r2SCAN gives Ca2Zn3CdSe2Te4 (space group C2) an average volume per atom of 31.9 Å3/atom. SCAN gives GaAlSbAs (space group Pmm2) an average volume per atom of 25.7 Å3/atom. optB86b-vdW predicts that CsTiTa4Ru4Rh2Sb6 (space group P-3m1) has an average volume per atom of 21.6 Å3/atom. r2SCAN+rVV10 predicts that La5GaSe4 (space group I4/m) has an average volume per atom of 28.8 Å3/atom. rSCAN gives InCdSb (space group P63mc) an average volume per atom of 28.0 Å3/atom. r2SCAN gives W8N (space group Fmm2) an average volume per atom of 14.7 Å3/atom. r2SCAN gives NdCoGa5 (space group P4/mmm) an average volume per atom of 17.8 Å3/atom. BEEF-vdW predicts that CdHg3O4 (space group Pm) (+2% biaxial strain in the (010) plane) has an average volume per atom of 17.2 Å3/atom. r2SCAN+rVV10 predicts that C20H16FeN6O10 (space group P-1) has an average volume per atom of 9.3 Å3/atom. r2SCAN-L predicts that In3Ga3Sb4As2 (space group P3m1) has an average volume per atom of 30.0 Å3/atom. r2SCAN gives magnesium orthosilicate (space group P-3m1) an average volume per atom of 10.4 Å3/atom. As measured, Mg2SiO4 (Pnma) has a volume of 10.37 Å³/atom (diffraction). PBEsol predicts that Pd3Si4 (space group R-3m) (+2.4% isotropic strain within the (0001) plane) has an average volume per atom of 16.0 Å3/atom. PET-MAD-S 1.6 (machine-learned potential) gives Ba3ZnAlSn2 (space group Imm2) an average volume per atom of 35.4 Å3/atom. r2SCAN gives BaCaIrAgN (space group Imma) (+0.5% isotropic strain within the (001) plane) an average volume per atom of 22.5 Å3/atom. LDA gives YSc2AlN4 (space group R-3m) an average volume per atom of 10.9 Å3/atom. r2SCAN+D3(BJ) gives RbH2I (space group Pmmn) an average volume per atom of 27.2 Å3/atom. r2SCAN+rVV10 gives bcc iron (space group Im-3m) an average volume per atom of 11.7 Å3/atom. When it is measured, the volume is 11.78 Å³/atom (diffraction). r2SCAN+U predicts that CrAmO4 (space group I41/amd) has an average volume per atom of 14.0 Å3/atom. r2SCAN predicts that Co2Rh4Ir5 (space group C2/m) has an average volume per atom of 13.6 Å3/atom. r2SCAN predicts that NiCo6Ge (space group P-6m2) (-0.75% isotropic strain within the (0001) plane) has an average volume per atom of 10.9 Å3/atom. r2SCAN gives CaTaAsO6 (space group P-31c) an average volume per atom of 12.4 Å3/atom. PET-OMat-S (machine-learned potential) gives Ca4HgSn2 (space group R-3m) an average volume per atom of 31.8 Å3/atom. r2SCAN gives Sr2RhAuN (space group P4/mmm) an average volume per atom of 21.9 Å3/atom. r2SCAN predicts that K3LiPu2O6 (space group C2/m) has an average volume per atom of 15.9 Å3/atom. r2SCAN predicts that Ba3InSn2O9 (space group P-3m1) has an average volume per atom of 14.6 Å3/atom. LDA predicts that TiPdGe (space group F-43m) (+0.75% biaxial strain in the (110) plane) has an average volume per atom of 16.7 Å3/atom. Experiment gives unstrained TiPdGe (P-62m) a volume of 15.52 Å³/atom (293 K, diffraction). r2SCAN gives Ca3ScAl8 (space group R3m) an average volume per atom of 20.3 Å3/atom. r2SCAN+rVV10 predicts that Na4YbSi2Te6 (space group C2) has an average volume per atom of 29.8 Å3/atom. r2SCAN predicts that AgMn(SeO4)2 (space group C2/m) has an average volume per atom of 13.4 Å3/atom. r2SCAN predicts that Mg2AuGe (space group Pmmn) has an average volume per atom of 18.0 Å3/atom. r2SCAN predicts that Ag2HgGeS3Te (space group Cm) has an average volume per atom of 25.0 Å3/atom. optB86b-vdW gives lutetium monoxide (space group P63/mmc) an average volume per atom of 13.0 Å3/atom.